Simulation summary

[r²SCAN] Sc₂Zn₁₅Al₂ (R3̄m, #166): n(Sc 3d) per atom summed over filled states = 2.4, normalized first moment of the occupied Sc 3d projected density of states about E_F = -1.81 eV, n(Zn 3d) per atom summed over filled states = 10, normalized first moment of the occupied Zn 3d projected density of states about E_F = -8.12 eV, n(Al 3p) per atom summed over filled states = 3.3, normalized first moment of the occupied Al 3p projected density of states about E_F = -4.16 eV
[r²SCAN] La₂AuP₂O (C2/m, #12), neutral vacant O site (Va(O)), under oxygen-rich conditions: E_form = 6.19 eV
[r2SCAN+U] Ag₃CrCl₂F₆ (C2/m, #12): V_zz(Cr) = -2.38 ×10²¹ V/m², (V_xx − V_yy)/V_zz at the Cr site = 0.14, abs(C_Q) for Cr = 8.63 MHz, highest Cr NQR frequency = 4.33 MHz, V_zz(Cl) = 12.1 ×10²¹ V/m², (V_xx − V_yy)/V_zz at the Cl site = 0.84
[r2SCAN+rVV10] struvite-type TlMgAsO₄·6H₂O: V_zz(As) = -1.64 ×10²¹ V/m², (V_xx − V_yy)/V_zz at the As site = 0.92, abs(C_Q) for As = 12.3 MHz, highest As NQR frequency = 6.98 MHz
[r²SCAN] Ti₆Ga₂C (Fm3̄m, #225): mean atoms-in-molecules (AIM) charge on Ti = 0.94 e, mean atoms-in-molecules (AIM) charge on Ga = -1.69 e, mean atoms-in-molecules (AIM) charge on C = -2.26 e
[r2SCAN+U] Cu2MnO5 (P-1): atomic volume = 12.3 Å³/atom
[r2SCANh] GeTa₂O₆ (C2/c, #15): calculated bandgap energy = 3.32 eV
[the study of adsorption in HSE06 (starting from r2SCAN+rVV10's structures)] Na₂HfTe₃ (C2/m, #12), (101̄) face, slab: large: CO adsorption energy (HSE06) = -0.68 eV
[r²SCAN] Sn₃Ge₇Si₂ (Cm, #8), under biaxial strain of -2% in the (010) plane: atomic volume = 24.4 Å³/atom
[r2SCAN+rVV10] Sn₄Se₃S (Pmn2₁, #31): mean atoms-in-molecules (AIM) charge on Sn = 0.94 e, mean atoms-in-molecules (AIM) charge on Se = -0.91 e, mean atoms-in-molecules (AIM) charge on S = -1.04 e
[EAM (force field)] FeAgPd₅Cu₂ (Fmm2, #42): G_Hill = 45.74 GPa, polycrystalline Young's modulus (Hill) = 125.4 GPa, highest zone-center phonon frequency of the computed cell = 214.7 1/cm, ΔH_mix relative to FePd₆Cu₂ (Fmmm) and FeAg₆Cu₂ (Fmmm) = 21.83 meV/atom, VRH Poisson's ratio = 0.371, polycrystalline P-wave velocity = 4.553 km/s
[LDA] chalcopyrite MgGeP₂, +2% equibiaxial strain in (100), other strain components zero: strain energy per atom = 7.998 meV/atom, half-trace of the in-plane stress tensor (compression negative) = 2.909 GPa
[HSE06] Cs₂TlCuSnTe₄ (P2₁2₁2₁, #19): calculated direct band gap = 1.49 eV, calculated band gap including spin-orbit coupling = 1.24 eV
[r2SCAN+rVV10 shifted to the HSE06 gap] C₇H₅Br₂NS (P2₁/c, #14): long-wavelength refractive index = 1.90, electronic part of the relative permittivity (ε_el) = 3.60, n(589 nm) = 1.97, optical anisotropy Δn in the long-wavelength limit = 0.299, Δn(589 nm) = 0.365, Abbe number (ν_d) = 17
[r2SCAN+rVV10 with HSE06 band edges] film of Ti₄O₅(100) (I4/m) on YInO₃(101̄0) (P6₃cm) (remark: this method failed a lab check: a barrier's change between two metals on one substrate): Schottky barrier Φ_n = 0.02 eV, Schottky barrier Φ_p = 3.55 eV
[r2SCAN and r2SCAN+rVV10] Cd₅SeS₄ (R3m, #160): static ε_r = 9.1
[r²SCAN] Zr4CO (P2/m): atomic volume = 16.7 Å³/atom
[r²SCAN] CdLaCuGa₂ (I4̄m2, #119): E_form = -0.47 eV/atom
[r2SCAN+rVV10] C₇H₆BFO₃ (P1̄, #2): hole effective mass at 14 degrees from the crystallographic a direction = 13 m_e, effective mass of holes at 14° to the b-axis = 14 m_e, hole effective mass at 12 degrees from the direction perpendicular to the ab plane = 27 m_e
[LDA] In₂PbGeTe₂ (Cm, #8): calculated bandgap energy = 0.00 eV
[PBEsol] SnPtO₄ (Cmmm, #65), (100) face, 9.8 Å thick film: electron work function = 7.27 eV
[r²SCAN] tetragonal zircon BiVO4 (I41/amd), +0.8% biaxial strain in the (001) plane: atomic volume = 14.5 Å³/atom; vs experiment: unstrained BiVO4 (I41/amd): volume 14.63 Å³/atom (diffraction)
[SevenNet-0 (machine-learned potential)] LaCdIn₅ (P4/mmm, #123): E_form = -0.28 eV/atom
[r2SCAN+rVV10] double perovskite Cs₂NaErCl₆ (remark: 4f levels left out): calculated direct band gap = 5.82 eV